Experimental results

composition, source, unit cell volume [Å³]
"USiAu (P-6m2, 3 atoms per cell, diffraction)", experimental, 60.53
"Mn8S2Be6Si6O24 (helvite, P-43n, Z = 1)", experimental, 569.9